First-principles data

Within hybrid HSE06, Reuss's bound at 300 K, iron mononitride in F-43m is found to have a HSE06-calculated bulk modulus in the Reuss approximation at T = 300 K of 176.3 GPa. In experiments on FeN (P63/mmc), the bulk modulus is 185 GPa (single crystal, single-crystal synchrotron XRD in a diamond anvil cell).